Calculated properties

Compound	Symmetry	System	Method	Remark	Result	observed
ZrAl2Ga	P4/mmm, No. 123	on the lattice of ZrZn2Ga	TPSS	-	density of states within about 0.2 eV of the Fermi level 0.440 states/eV per atom; mean Fermi velocity 7.253 10⁵ m/s	-
hexagonal ZnS	-	+6.75% shear strain between [1-100] and [0001]	PET-OMat-S+D3(BJ) (machine-learned potential)	-	energy relative to the unstrained cell 7.753 meV/atom; shear stress 1.862 GPa	-
HgCdSe2	Cm	-	HSE06+SOC	-	undoped carriers of each sign (300 K) 7.2e+13 per cm³; undoped carriers of each sign (600 K) 4.5e+16 per cm³; undoped carriers of each sign (900 K) 5.3e+17 per cm³	-
ZrNb2Ru5B2	Cmmm, No. 65	-	DFT-r2SCAN	-	interband ε2 (3 eV) 32; interband ε2 (5 eV) 16	-
BaSr3Zr4O12	Pm, No. 6	-	DFT-r2SCAN	-	mean electron effective mass 0.72 m_e	-
Mg4HgSe5	R3m	(11-26) surface	DFT-r2SCAN	may be polar	surface energy 0.62 J/m2	-
HfTi4Se10	P-3m1, No. 164	-	r2SCAN+rVV10	-	formation energy -1.34 eV/atom	-
magnesite (MgCO3)	R-3c	S on O's site, in the growth that favours it most	r2SCAN with HSE06 band edges	further charges may be stable	formation energy with Fermi level at valence band top (charge +2) -0.52 eV; formation energy with Fermi level at valence band top (charge +1) 0.47 eV; formation energy with Fermi level at valence band top (charge 0) 2.21 eV	-
Na2PdP2O7	C2/c, No. 15	-	DFT-r2SCAN	-	highest phonon frequency 1231 cm-1; highest longitudinal phonon frequency at gamma 1230 cm-1; mean phonon frequency 459 cm-1; Debye temperature of the mean phonon frequency 881 K; widest phonon gap 136 cm-1; zero point energy 85.4 meV/atom	-
RaCuO2	Cmcm, No. 63	-	DFT-HSE06	-	computed least direct gap 3.14 eV; computed band gap with spin-orbit coupling 2.79 eV	-
C7H4CoO2S	C2/c, No. 15	-	DFT-HSE06	-	computed band gap 3.11 eV	-
C5H8N6OS2	P-1	-	r2SCAN+rVV10	-	volume 10.6 Å³/atom	volume 11.32 Å³/atom (293 K, diffraction)
BiSb3	R-3m, No. 166	-	WC	-	computed band gap 0.00 eV	-
glassy (HfO2)0.695(SiO2)0.235(Y2O3)0.07	-	-	r2SCAN+rVV10	a learned potential made the glass	density 7.344 g/cm³; Young's modulus 128.414 GPa; mean coordination of the cations 5.813; mean bond length 2.063 Å; formation energy -3.562 eV/atom	-
CaAgSeI	R-3m, No. 166	-	r2SCAN+rVV10 shifted to the HSE06 gap	-	refractive index at long wavelengths 2.28; electronic permittivity 5.22; refractive index at 589 nm 2.43; birefringence at long wavelengths 0.024; birefringence at 589 nm 0.036; onset of direct absorption at 1 per μm 2.57 eV	-
CdGa4Sb4S	R3m, No. 160	electron carriers	r2SCAN+SOC	The undoped crystal's own electrons and holes change the coefficient by 10 μV/K or more up to 10¹⁸ per cm³ at 600 K and up to 10¹⁹ at 900 K, and the second set's often at heavier doping and lower temperature too. Those values hang on the gap, and on giving electrons and holes the same relaxation time. r2SCAN usually makes a gap too narrow. HSE06 gives these bands a gap of 0.55 eV	highest power factor over relaxation time (600 K) 19 ×10¹⁰ W/(m K² s); highest power factor over relaxation time (900 K) 42 ×10¹⁰ W/(m K² s)	-
Ca2Sb2O7	Imma	Ca vacancy, site 4c at 0.25 0.25 0.25	r2SCAN with HSE06 band edges	-	emission width at 300 K (electron capture at charge -1) 0.71 eV	-
AcCoPH	P4/nmm, No. 129	-	DFT-r2SCAN	-	nearest neighbours (Co–P) 2.25 Å; nearest neighbours (Ac–H) 2.56 Å	-
RbOsF6	R-3, No. 148	on the lattice of KOsF6	r2SCAN+SOC	-	largest spin moment on one atom 2.214 μB; largest orbital moment on one atom, in size 0.098 μB	-
ZrSiO4	I41/amd, No. 141	oxygen–silicon divacancy (V_O–V_Si)	DFT-r2SCAN	v_O–v_Si(+2) can rearrange into a lower defect; the host may rearrange around v_O–v_Si(+2); v_O–v_Si can rearrange into a lower defect; v_Si(0) can rearrange into a lower defect; the host may rearrange around v_Si(0); v_Si can rearrange into a lower defect	binding energy (positive if they attract) (v_O(+2) + v_Si(0) → v_O–v_Si(+2)) 3.19 eV	-
Fe2NiSi	Imm2, No. 44	-	HSE12	-	density of states within about 0.4 eV of the Fermi level 0.121 states/eV per atom; spin polarisation near the Fermi level 84.74 %; largest spin moment on one atom 3.301 μB	-
CuCd(SeO3)2	P21/c, No. 14	on the r2SCAN structure	DFT-HSE06	-	computed band gap 4.02 eV	-
Zn3Mn2O7	Cmc21, No. 36	-	DFT-HSE06	-	computed band gap 1.97 eV	-
HfRhPd2	P4/mmm, No. 123	-	DFT-r2SCAN	-	unscreened plasma energy of free electrons 4.40 eV; least unscreened plasma energy over polarisations 4.13 eV; lowest plasmon 9.74 eV; sunlight absorbed by an opaque piece 47 %; daylight through a 10 nm film 14 %; width of hyperbolic range 0.00 eV	-
SrPd12P6	R-3m, No. 166	-	DFT-r2SCAN	-	states at the Fermi level 0.58 per eV per atom	-
TiTa4Ir5	P4/mmm	-	DFT-r2SCAN	-	absorption of a small sphere in water (400 to 700 nm) 8.0 μm²/μm³; absorption of a small sphere in water (700 to 1350 nm) 7.8 μm²/μm³	-
Cd2P6O17	P21/c, No. 14	interstitial hydrogen atom (H_i), in the growth that favours it most	r2SCAN with HSE06 band edges	By its imaginary polar vibration the perfect crystal would distort at 0 K, and these numbers are for the undistorted form	formation energy with Fermi level at valence band top (charge +1) -2.19 eV; formation energy with Fermi level at valence band top (charge -1) 5.76 eV	-
Pd15Cu4Ag	P4/mmm, No. 123	-	DFT-r2SCAN	-	interband ε2 (0.5 eV) 68; interband ε2 (0.75 eV) 38; interband ε2 (1 eV) 33; interband ε2 (1.25 eV) 26; interband ε2 (1.5 eV) 24; interband ε2 (2 eV) 17	-
CsSiS3	P-1	-1.5% uniaxial strain along [100]	DFT-r2SCAN	-	longest distance from S to its first shell of neighbours 2.374 Å; mean transverse strain 0.550 %	-
VNiZn	Pmmn, No. 59	-	DFT-r2SCAN	-	nearest neighbours (V–Ni) 2.49 Å; nearest neighbours (Ni–Zn) 2.51 Å	-
BaHf(AsO4)2	C2/m	-	DFT-r2SCAN	-	percent change of axes for 1 percent of volume (a) 0.61; percent change of axes for 1 percent of volume (b) 0.06; percent change of axes for 1 percent of volume (c) 0.30	-
Ir7Cd	Fm-3m	-	DFT-r2SCAN	-	shear modulus (Hill average) 177.3 GPa; Young's modulus (Hill average) 449.8 GPa; elastic constant C11 493.7 GPa; elastic constant C12 239.2 GPa; elastic constant C44 221.4 GPa; Poisson's ratio (Hill average) 0.269	-